Simulation summary

crystal & space group & system & theory & remark & calculated VBM–CBM gap [eV] & lab value \\
\hline
Ca2GaSi & Amm2 & - & r2SCAN & - & 0.00 & - \\
LuCCl & C2/m & - & r2SCAN & - & 0.00 & - \\
zinc blende AlP & - & - & HSE06 & - & 2.36 & band gap = 2.43 eV (zinc blende, 298 K) \\
NbOCl2 & Pmn21 & - & HSE06 & - & 1.85 & - \\
V3N & P6322 & - & PBE & - & 0.00 & V3N (phase not stated): band gap = 0 eV (metallic, no gap) \\
AlBAs2 & P-4m2 & +1% uniaxial strain along [100] & optB88-vdW & - & 0.61 & - \\
ordered Mg0.5Zn0.5O & I-42d & - & HSE06 & - & 3.73 & Mg0.5Zn0.5O (alloy, P63mc): band gap = 4.5 eV (film) \\
fluorite-type NiSi2 & - & +1.5% shear strain between [001] and [110] & PBEsol & - & 0.00 & - \\
CsCl-type CsBr & Pm-3m & at 4 GPa & PBE & - & 4.72 & CsBr (Pm-3m) at ambient pressure: band gap = 7.3 eV \\
Fe3S4 & Fd-3m & - & PBE & - & 0.00 & - \\
Ag4Sn3Se5 & R-3m & - & PBE & - & 0.07 & - \\
CsCuO & Cmcm & - & r2SCAN & - & 1.32 & - \\
NaLiTe & Pnma & - & HSE06+D3 & - & 3.44 & - \\
rock salt NaCl & - & - & HSE06 & - & 6.56 & band gap = 8.6 eV (NaCl structure) \\
InAlPAs & Pmm2 & - & PBEsol & - & 0.77 & - \\
tetragonal GeO2 & - & -2.4% biaxial strain in the (001) plane & PBE+D3(BJ) & - & 1.64 & unstrained GeO2 (rutile, P42/mnm): band gap = 4.68 eV (10 K, optical absorption) \\
K2TeS2 & Cmc21 & - & HSE06 & - & 1.75 & - \\
ordered K1.25Na0.75S & Pm & - & HSEsol & - & 3.47 & - \\
BaPb2F6 & I4/mmm & - & HSEsol & - & 5.29 & - \\
Zr2MnSi2 & P4/mbm & - & r2SCAN & - & 0.00 & - \\
TiMoC & P3m1 & - & r2SCAN+SOC & - & 0.00 & - \\
ordered Mg0.25Zn0.75 & P63/mmc & - & LAK & - & 0.00 & - \\
α-GeTe & - & -2% uniaxial strain along [1-100] & PBEsol0 & - & 1.09 & unstrained GeTe (R3m): optical gap = 0.8 eV (crystalline, approximate absorption edge, probably Burstein-shifted above the true gap) \\
Li2BaGeSe4 & I-42m & - & HSE06 & - & 2.27 & band gap = 2.4 eV (tetragonal) \\
KBaMg3As3 & P3m1 & - & HSE06 & - & 1.10 & - \\
layered LiNbO2 & - & at 16 GPa & PBEsol & - & 1.74 & - \\
(010)-oriented FeAsCl surface & Pmn21 & 22.9 Å film & PBEsol & doubtful & 0.15 & - \\
CeNi4Zn & P-6m2 & - & r2SCAN & - & 0.00 & - \\
Pt2Si & I4/mmm & +1% biaxial strain in the (001) plane, other dimensions held & PBEsol & - & 0.00 & - \\
LiPd2Sn & Fm-3m & on the lattice of ScPd2Sn & PBEsol & - & 0.00 & - \\
La2CoMnO6 & C2/m & - & HSE06 & - & 2.19 & - \\
LiZr2Os3Si3 & Amm2 & - & r2SCAN & - & 0.00 & - \\